Computed values

B1 strontium selenide; PET-OMat-S (machine-learned potential); mean atomic volume: 31.3 A^3/atom [lab value: volume = 30.23 Å³/atom (diffraction)]
AgSc2CSn (P4/mmm); LAK; mean atomic volume: 18.9 A^3/atom
monoclinic nickel chromium selenide (NiCrSe4) (C2/m); r²SCAN+rVV10; mean atomic volume: 19.5 A^3/atom
monoclinic hafnium titanium molybdenum nitride (Hf3Ti3Mo2N8) (P2/m); r²SCAN; mean atomic volume: 10.5 A^3/atom
tetragonal barium copper zinc germanide (Ba2CuZn3Ge4) (P-4m2); r²SCAN; mean atomic volume: 21.2 A^3/atom
tetragonal yttrium copper sulfide (YCuS2) (P-42_1m); CAM-B3LYP+SOC; mean atomic volume: 21.0 A^3/atom [lab value: YCuS2 (Pnma): volume = 21.06 Å³/atom (diffraction)]
monoclinic Ge3Se2S (C2/m); r²SCAN+rVV10; mean atomic volume: 21.0 A^3/atom
rhombohedral zinc indium chromium sulfide (Zn2InCr3S8) (R-3m); r²SCAN; mean atomic volume: 18.8 A^3/atom
HfTiSn (P63/mmc); r²SCAN; mean atomic volume: 19.6 A^3/atom
ilmenite-type zinc metasilicate (R-3), +2% biaxial strain in the (10-10) plane; r²SCAN; mean atomic volume: 9.2 A^3/atom [lab value: unstrained ZnSiO3 (C2/c): volume = 11.05 Å³/atom (diffraction)]
LaBiS3 (P21/m); r²SCAN+rVV10; mean atomic volume: 26.0 A^3/atom
tetragonal Zr-Ti-Ru compound Zr4TiRu5 (P4/mmm); r²SCAN; mean atomic volume: 16.7 A^3/atom
MnFe4Ni15 (P4/mmm); r²SCAN; mean atomic volume: 10.9 A^3/atom
face-centered cubic rhodium; OFR2; mean atomic volume: 13.6 A^3/atom [lab value: volume = 13.75 Å³/atom (diffraction)]
tetragonal silver mercury tin selenide (Ag2HgSnSe4) (I-4); optB86b-vdW; mean atomic volume: 28.3 A^3/atom [lab value: Ag2HgSnSe4 (Pmn21): volume = 27.13 Å³/atom (diffraction)]
SrMg2H6 (P-31m), -1.5% biaxial strain in the (11-20) plane; HSE; mean atomic volume: 12.8 A^3/atom
tetragonal CaRu2BGe2 (P4/mmm); PET-OMAD-S (machine-learned potential); mean atomic volume: 15.5 A^3/atom
BaPbPCl (Pmm2); rVV10; mean atomic volume: 32.1 A^3/atom
rhombohedral La-Sc-Ni compound LaSc2Ni9 (R-3m); r²SCAN; mean atomic volume: 13.6 A^3/atom
PbSn2Mg2Te5 (I4mm), +2% uniaxial strain along [110]; r²SCAN; mean atomic volume: 31.3 A^3/atom
rhombohedral palladium telluride (Pd3Te8) (R-3); MACE-MPA-0 (machine-learned potential); mean atomic volume: 26.6 A^3/atom
HfNbAl6 (P4/mmm); r²SCAN; mean atomic volume: 16.4 A^3/atom
orthorhombic bismuth iron oxide (Bi3FeO6) (Cmc2_1); r²SCAN+U; mean atomic volume: 15.4 A^3/atom
tetragonal thallium arsenide (Tl4As) (P4/nbm); r²SCAN+rVV10; mean atomic volume: 29.6 A^3/atom